{"compound": "UCsSbO6", "space_group": "Imma", "method": "PET-OMat, quasi-harmonic to first order (on a structure that the potential relaxed and DFT didn't)", "MLIP-predicted CLTE at T = 300 K, averaged over the three axes [ppm/°C]": 5.5, "MLIP-predicted mean CLTE, 300 K to 1000 K [ppm/°C]": 6.8, "mean Grüneisen constant at 300 K using a machine-learned force field": 0.74, "α_a(300 K) from a machine-learned interatomic potential [ppm/°C]": 10.1, "linear thermal expansivity parallel to b at T = 300 K (machine-learned force field) [ppm/°C]": -0.6, "MLIP-predicted c-axis CTE at 300 K [ppm/°C]": 7.1}
{"compound": "La2Ni2I", "space_group": "C2/m", "system": "no spin", "method": "r²SCAN", "density [g/cc]": 6.53, "cohesive energy per atom [eV atom⁻¹]": 4.43, "DOS at the Fermi level [per eV per atom]": 0.64}
{"compound": "TaRb3O4", "space_group": "Pnma", "system": "gap: HSE06, wavelength: 420, thickness: 500", "method": "r²SCAN+rVV10 with independent particles and HSE06's gap, where absorption reaches 1 per μm", "remark": "0.70 eV above the gap", "photon energy at which the absorption coefficient reaches 1 μm⁻¹ [eV]": 5.94}
{"compound": "In", "space_group": "I4/mmm", "system": "+3% uniaxial deformation along [100]", "expt.": "unstrained In (I4/mmm): volume = 25.49 Å³/atom (diffraction)", "method": "AM05", "mean atomic volume [A^3/atom]": 26}
{"compound": "VF2", "space_group": "P42/mnm", "method": "r²SCAN+U+rVV10", "maximum local magnetic moment [μ_B]": 2.26, "magnetization [T]": 0.00, "E(lowest non-FM order) − E(FM) [meV per magnetic atom]": -4}
{"compound": "Pa9Li", "space_group": "C2/m", "method": "r²SCAN", "density [g/cc]": 14.27, "formation energy with respect to competing phases [meV/atom]": 32, "cohesive energy per atom [eV atom⁻¹]": 5.86, "DOS at the Fermi level [per eV per atom]": 1.99}
{"compound": "AlTlPd6", "space_group": "P4/mmm", "method": "r²SCAN", "density [g/cc]": 11.62, "cohesive energy per atom [eV atom⁻¹]": 4.21, "DOS at the Fermi level [per eV per atom]": 0.36}
{"compound": "In2SrBaO5", "space_group": "P4/mmm", "method": "r²SCAN", "mean atomic volume [A^3/atom]": 16}
{"compound": "Na3Ni4O10", "space_group": "Cm", "method": "r²SCAN", "remark": "the magnetic order is undecided", "magnetic moment [μB per atom]": 0.2}
{"compound": "KBeCO3F", "space_group": "P3c1", "method": "HSE", "heat of formation [eV atom⁻¹]": -2.3}
{"compound": "H4OPCl3", "space_group": "P1", "method": "r²SCAN+D4", "density [g/cc]": 1.65, "formation energy with respect to competing phases [meV/atom]": 68}
{"compound": "FeSe2", "space_group": "Pa-3", "method": "PET-OMAD-S (machine-learned potential)", "polycrystalline shear modulus in the Voigt-Reuss-Hill approximation [GPa]": 108.0, "isotropic Young's modulus in the Voigt–Reuss–Hill (VRH) scheme [GPa]": 256.8, "single-crystal elastic constant C11 [GPa]": 315.1, "single-crystal elastic constant C12 [GPa]": 48.46, "single-crystal elastic constant C44 [GPa]": 93.81, "ν (Hill average)": 0.188}
{"compound": "Nb3Ti4ZrN8", "space_group": "R3m", "system": "at 20 GPa", "method": "r²SCAN", "mean atomic volume [A^3/atom]": 10}
{"compound": "MgCs4Ge3Cl12", "space_group": "R3m", "method": "r²SCAN+rVV10", "remark": "without LO-TO splitting", "highest Γ-point phonon frequency [cm-1]": 306}
{"compound": "Ta5W2Os2", "space_group": "C2/m", "method": "GGA-PBE", "density [g/cc]": 18.17, "formation energy with respect to competing phases [meV/atom]": 22, "cohesive energy per atom [eV atom⁻¹]": 8.51, "DOS at the Fermi level [per eV per atom]": 0.40}
{"compound": "Sc2BiAs", "space_group": "R-3m", "method": "r²SCAN", "heat of formation [eV atom⁻¹]": -1.2}